Simulation summary

ZrBeCd [Cmcm, no. 63] / DFT-r2SCAN / unscreened plasma energy of the conduction electrons 3.36 eV / lowest of the three principal unscreened plasma energies 1.95 eV / lowest volume plasmon energy E$_p$ 14.21 eV / solar absorptance at zero transmittance 40 % / visible light transmission (VLT) through a 10 nm film 13 % / width of the hyperbolic region 0.00 eV
Tl3La2CeSe6 (thallium lanthanum cerium selenide) [C2/m, monoclinic] / r2SCAN+rVV10 / absolute value of the spin moment μ$_S$ at the Ce site (SOC included) 1.00 μB / total spin moment M$_{spin}$ with spin–orbit coupling (SOC) 0.99 μB per formula unit
Mg$_2$Ir$_2$Al [P4/mbm, no. 127], 193Ir Mössbauer parameters / DFT-r2SCAN / chemical isomer shift of Ir relative to iridium metal 0.59 mm/s
Ta$_2$Nb$_2$C$_3$ [C2/m, no. 12] / DFT-r2SCAN / volume 12.5 Å3/atom
Ag2CdSnTe4 [I-4] / DFT-HSE06 / calculated E$_{gap}$ 0.77 eV
BiFe$_2$InO$_6$ [R3, no. 146] / r2SCAN+U / elastic tensor component C$_{15}$ -6.7 GPa
K3Rb3H4Cl2 [C2] / DFT-HSE06 / calculated min. direct gap 4.756 eV
Zn(IO$_3$)(OH) [Cc, no. 9] / r2SCAN+rVV10 / magnitude of C$_Q$(H) 0.279 MHz / H NQR frequency ν$_{NQR}$ (highest line) 0.212 MHz / iodine electric field gradient (V$_{zz}$) -53.1 ×10²¹ V/m² / EFG asymmetry parameter η at the I site 0.20 / magnitude of C$_Q$(I) 883 MHz / I NQR frequency ν$_{NQR}$ (highest line) 263 MHz
Y2Co3Si5 [C2/c] / DFT-r2SCAN (remark: the magnetic order is undecided) / total magnetic moment per atom 0.08 Bohr magnetons per atom
Cu$_3$AsS$_4$ [Pmn2$_1$, no. 31], under biaxial strain of -0.5% in the (100) plane / DFT-r2SCAN / lowest q = 0 optical phonon frequency ν$_{opt}$ (minus sign if imaginary) 62.05 cm-1
MnNiAs [P$\bar{6}$2m, no. 189] / DFT-r2SCAN / volume 13.7 Å3/atom
amorphous gallium indium tin oxide (Ga$_{0.34}$In$_{0.34}$Sn$_{0.32}$O$_{1.66}$) / r2SCAN+rVV10 (remark: a learned potential made the glass) / density 6.320 g/cm3 / E 118.206 GPa / average number of nearest neighbors per cation 5.407 / mean bond length ⟨d⟩ 2.051 Å / ΔE$_f$ -1.844 eV atom⁻¹
SrAuGe$_3$ [I4mm, no. 107] / DFT-PBEsol / lowest q = 0 optical phonon frequency ν$_{opt}$ (minus sign if imaginary) 69.91 cm-1 / ab-plane electron-phonon resistivity at 300 K 17.08 micro-ohm cm / phonon contribution to the c-axis resistivity at 300 K 91.23 micro-ohm cm / dimensionless electron–phonon coupling λ$_{el}$-ph 0.505 / electron MFP at 300 K 8.494 nm
Ba$_2$ScMoO$_6$ [P4$_2$/mnm, no. 136] / r2SCAN+U / m$_h$ (∥ ab) 7.2 mₑ / hole effective mass along c 1.3 mₑ
K2BaMnV2O8 [P-3m1], K 2p3/2 core level / r2SCAN+U / core-level binding energy referenced to the VBM 293.22 eV
CePdIn$_4$ [Cmcm, no. 63] / r2SCAN+rVV10 / calculated E$_{gap}$ 0.00 eV
Cu$_2$ZnO$_4$ [I4$_1$/amd, no. 141], for T = 300 K / DFT-r2SCAN / median group velocity of heat-carrying phonons along the direction of lowest thermal conductivity 1.8 km s⁻¹ / median relaxation time τ of the heat carriers in the most thermally resistive direction 50 ps
PdS [P6$_3$/mmc, no. 194], +2% equibiaxial strain in (0001), other strain components zero / DFT-r2SCAN (remark: without LO-TO splitting) / ω$_{max}$(Γ) 194 cm-1; vs measured: unstrained PdS (tetragonal PdS, P42/m): highest zone-centre phonon = 400.1 cm⁻¹ (ceramic, 10 K, Raman scattering)
BiBO$_3$ [R3m, no. 160] / DFT-r2SCAN / electron effective mass for density of states calculations 1.1 mₑ / conduction-band effective DOS at 300 K 3e+19 cm^-3 / energy separation to the next conduction band 2.78 eV / m$_h$* 1.5 mₑ / hole DOS effective mass 1.8 mₑ / effective density of states in the valence band at 300 K 5.9e+19 cm^-3
Li5ReN4 [Pmmn], at 300 K / DFT-r2SCAN / a-axis phonon thermal conductivity κ$_{ph}$ 9.1 W/(m K) / phonon thermal conductivity along b 7.8 W/(m K) / κ$_{ph}$ ∥ c 8.4 W/(m K)
BaMoS$_4$ [I4$_1$/a, no. 88] / DFT-r2SCAN / total magnetic moment per atom 0.00 Bohr magnetons per atom
Fe$_3$Pb$_4$ [C2/m, no. 12] / PBEsol+DMFT / maximum PM-phase persistent d-shell moment 2.199 μB / largest instantaneous d-shell magnetic moment 2.539 μB
MnFe$_2$Co$_3$ [P4/mmm, no. 123] / DFT-r2SCAN / shear modulus 126 GPa / E 315 GPa / ν 0.25 / density 8.25 g/cm3 / bulk modulus under hydrostatic loading 207 GPa / elastic anisotropy (universal index) 0.35
amorphous silicon-nitrogen-oxygen (36.4 at.% Si, 18.2 at.% N and 45.5 at.% O), substitutional Zr on the Si site, averaged over sites / DFT-HSE06 (remark: this method missed its lab check in oxides; a learned potential made the glass; HSE06 spreads holes too much in silica; only 1 of 6 sites gave a value) / vertical trap level above the valence band edge for q = +1 → 0 1.49 eV / +1 → 0 charge transition level below the conduction band bottom, atoms fixed in the relaxed structure of charge state +1 4.46 eV